## ScPO4 [P63mc]
HSE06 hybrid DFT results
calculated smallest direct band-gap energy Eg,dir: 6.72 eV
calculated fundamental gap including spin–orbit effects: 6.71 eV
lab value: ScPO4 (I41/amd): optical gap 7.0 eV (single crystal, excitonic)

## I41/amd Sn(110) on P63/mmc Co(0001), fit 2
r²SCAN+rVV10 results
work of separation W_sep: 2.46 J/m^2
smallest cross-interface atomic separation: 2.55 Å
contact potential difference Φ(film) − Φ(substrate): -0.505 eV

## Au2BaKH6 [C2/c, no. 15]
r2SCAN meta-GGA results
DOS at EF: 0.25 per eV per atom

## B2 ScAl [Pm-3m], dilute Au solute
r2SCAN meta-GGA results
remark: it replaces Al
solution energy at the solubility limit: 0.43 eV
misfit volume ΔV: 4.1 Å³ per solute atom